First-principles data

* C8H5NiS5 (P2_1, No. 4), external pressure of 6 GPa: HSE06+D3(BJ) largest on-site spin moment 0.501 Bohr magnetons
* GaAs/Zn0.625Mg0.375Se on GaAs(110): HSE06+SOC valence band lineup (GaAs measured from Zn0.625Mg0.375Se) 1.226 eV, calculated band gap Eg of GaAs 1.304 eV, calculated band gap Eg of Zn0.625Mg0.375Se 2.685 eV
* Na5PS (P4/mmm, No. 123): SOGGA softest optical mode frequency at q = 0 (negative if unstable) 90.77 cm^-1
* BiMg30NiO32 (Pmmm): r2SCAN+U μ_0M_s 0.019 T
* K3Cu2VCl9 (P-3m1, No. 164): r2SCAN average on-site plus induced spin moment μs per V 3 Bohr magnetons
* distrontium divanadate (C2/m, No. 12), (11-1) face, outermost layer 2 O, subsurface V, from the bulk band edges: r2SCAN valence band maximum below the vacuum level 7.34 eV
* c-trihafnium tetranitride: AM05 lattice parameter along the a axis 6.642 angstrom [lab value: a = 6.702 Å (powder)]
* ZnIn2TeS3 (P1): r2SCAN+SOC σ/τ (undoped, best-conducting axis, 900 K) 0.00056 ×10¹⁸ per Ω m s, undoped electrical conductivity over relaxation time along the second principal axis at 900 K 0.00032 ×10¹⁸ per Ω m s, undoped σ/τ along the least conducting axis at 900 K 0.00032 ×10¹⁸ per Ω m s
* In0.25Al0.625Ga0.125As/Al0.25Ga0.75As0.375P0.625, (001) orientation, at the in-plane lattice constant of GaAs: HSE06+SOC conduction band lineup (Al0.25Ga0.75As0.375P0.625 measured from In0.25Al0.625Ga0.125As) -0.0955 eV, valence band lineup (In0.25Al0.625Ga0.125As measured from Al0.25Ga0.75As0.375P0.625) 0.0828 eV, calculated band gap Eg of In0.25Al0.625Ga0.125As 1.79 eV, calculated band gap Eg of Al0.25Ga0.75As0.375P0.625 1.78 eV
* Sc2Pd4CuSn (R-3m, No. 166): r2SCAN incompressibility 139 GPa
* ZnTa2O6 (Pbcn), Mn on Zn's site, in the growth that favours it most: r2SCAN with HSE06 band edges formation energy at the VBM for charge state +3 -5.44 eV, formation energy at the VBM for charge state +2 -4.81 eV, formation energy at the VBM for charge state +1 -2.63 eV
* Na5PaS5 (C2/m, No. 12): r2SCAN effective mass of electrons 23.00 mₑ
* monoclinic As2Se3 (P21/c), F on Se's site, site 4e at 0.13 0.62 0.6: r2SCAN+rVV10 with HSE06 band edges trap level Et − Ev (0/+) 0.96 eV, trap depth Ec − Et (0/+) 1.04 eV, trap level Et − Ev (-/0) 1.22 eV, trap depth Ec − Et (-/0) 0.78 eV
* Sr2Cu3AgGe4 (P-4m2, No. 115): r2SCAN ΔEf -0.33 eV per atom
* HfTi2MnCo8 (R3m): r2SCAN+SOC magnetocrystalline anisotropy K 0.47 MJ/m³, anisotropy energy E_ani 0.049 meV per magnetic atom, anisotropy field 1.2 T, κ (magnetic hardness) 0.75, theoretical maximum energy product 204 kJ/m³, magnetic polarization J (spin only) 1.01 T
* CuAu(101) coating on rutile-structured SnO2(101): r2SCAN+rVV10 (remark: this method failed a lab check: a work of adhesion's change between two substrates) interfacial work of separation 1.38 J m⁻², work of adhesion (capped at twice the metal surface energy) 1.38 J m⁻², contact angle (CA) 91 °
* Rb2PtRh2S4 (Fmmm, No. 69): r2SCAN calculated fundamental gap including spin–orbit effects 0.00 eV
* SrCrTi(PO4)3 (R3c, No. 161): r2SCAN+U atomic volume 13.0 Å3/atom
* NiPdSi2 (P2_1/m, No. 11): r2SCAN ΔEf -0.47 eV per atom
* digallium trisulfide (Cm, No. 8): r2SCAN S rms vibrational amplitude per axis at 0 K 5.3 pm, S rms vibrational amplitude per axis at 300 K 11.1 pm, Ga rms vibrational amplitude per axis at 0 K 4.5 pm, Ga rms vibrational amplitude per axis at 300 K 10.6 pm
* Co7Ge (Fm-3m): r2SCAN softest optical mode frequency at q = 0 (negative if unstable) 123.9 cm^-1
* BaPtIn2Sn (I4mm): r2SCAN atomic volume 27.1 Å3/atom
* monoclinic Cu2SiS3 (Cc, No. 9), Si_Cu center, position 4a, x/a = 0, y/b = 0.09, z/c = 0: r2SCAN with HSE06 band edges (remark: further charges may be stable) zero-phonon line (ZPL) for hole capture at q = -1 1.43 eV, Franck–Condon shift for hole capture at charge -1 0.59 eV, average phonon energy for hole capture in charge state -1 20 meV, lower limit of the Huang-Rhys parameter for hole capture at q = -1 28.9, classical activation energy for non-radiative capture of a hole by the defect with charge -1 0.30 eV, PL band maximum ħω_max for radiative capture of a VBM hole in charge state -1 0.84 eV
* C12H15Cl3 (P-1, No. 2): HSE06 calculated electronic band gap 4.34 eV